Computed values

crystal	symmetry	functional	vibrational entropy (50 K) [J/(mol K)]	vibrational entropy (100 K) [J/(mol K)]	vibrational entropy (200 K) [J/(mol K)]	vibrational entropy (298 K) [J/(mol K)]	vibrational entropy (600 K) [J/(mol K)]	vibrational entropy (1000 K) [J/(mol K)]	expt.
IrMgBa2O6	Fm-3m, No. 225	r2SCAN	15	59	147	221	375	497	-
MnNa6Cl8	Fm-3m, No. 225	r2SCAN+U	50	178	387	526	782	970	-
C3H5LiO2	P21/c, No. 14	r2SCAN+rVV10	14	41	87	126	226	324	-
alpha-Co2P2O7	-	r2SCAN+U	10	42	116	179	327	454	-
BaMnCO3F2	P63/m, No. 176	r2SCAN+U	19.2	62.4	137.6	193.6	307.2	400.8	-
MnSrO4	P21/c, No. 14	r2SCAN+U	13.8	45.0	100.2	142.2	230.4	302.4	-
La2O4	C2/m, No. 12	r2SCAN	9.0	36.0	94.8	141.6	235.8	309.6	-
HgTm	Pm-3m, No. 221	r2SCAN	27.0	55.4	88.4	108.0	142.6	168.0	-
ordered Mg0.5Hg0.5Se	P21/m, No. 11	r2SCAN+rVV10	15.8	35.4	63.8	82.4	116.4	141.8	-
Al2GeS	I-42d, No. 122	r2SCAN	8.0	28.8	70.4	103.2	168.0	218.0	-
Zr3Cu4Si4	Immm	r2SCAN	21	86	211	305	486	624	-
Au3CsSe2	P-3m1, No. 164	r2SCAN+rVV10	90.0	163.8	255.6	313.2	415.8	492.0	-
Sn3MgCu2S8	R-3m, No. 166	r2SCAN	43	130	294	414	647	822	-
Mn3Nb6O11	P-3m1	r2SCAN+U	14	72	230	372	678	922	-
NiMg2La	Cmcm, No. 63	r2SCAN	18.8	53.6	108.4	145.2	212.8	263.2	-
ZnCaGeO4	Cmcm, No. 63	r2SCAN	9.1	35.0	91.0	139.3	243.6	328.3	-
Ca7H12Cl2	P-6, No. 174	r2SCAN	15	78	200	302	554	790	-
SnPdF6	P-31c, No. 163	r2SCAN	19.2	61.6	141.6	203.2	330.4	428.8	-
CaI2·2H2O	C2/m	r2SCAN+rVV10	49.5	105.3	188.1	246.6	362.7	455.4	-
Zn4Ho8Ba5O21	I4/m, No. 87	r2SCAN	80	274	650	950	1550	2022	-
CaCuO2	Cmmm	r2SCAN	4.4	19.6	56.0	86.4	149.2	198.4	-
olivine-type InLiSiO4	-	r2SCAN	4.9	24.5	72.8	116.2	214.9	297.5	-
CrSO4F	P-1, No. 2	r2SCAN+U	5.6	23.8	67.9	107.8	200.9	282.1	-
ReTe2Cl12	P-1, No. 2	r2SCAN+rVV10	94	224	422	556	808	996	-
double perovskite CrFeBi2O6	-	r2SCAN+U	22	65	153	227	382	505	-
CaSiP2	P41212, No. 92	r2SCAN	6.8	27.2	68.0	100.0	164.4	214.0	-
KClO3 phase II	R3m	r2SCAN	18.0	52.0	101.0	136.0	208.5	268.0	KClO3 (P21/m): standard entropy 143.1 J/(mol K) (298.15 K, evaluated compilation)
NiAs-type TiAs	-	r2SCAN	3.2	15.0	39.4	57.0	90.4	115.6	-
Ni5O6	C2/m	r2SCAN+U	6	33	114	190	356	491	-
Ga3CuAs2Se2	P-4m2, No. 115	r2SCAN	32.0	96.0	201.6	273.6	408.8	509.6	-
NdEr3S6	P21/m	r2SCAN	34	106	231	320	487	613	-
AlCa3N3	P21/c, No. 14	r2SCAN	6.3	29.4	86.8	136.5	242.9	329.0	-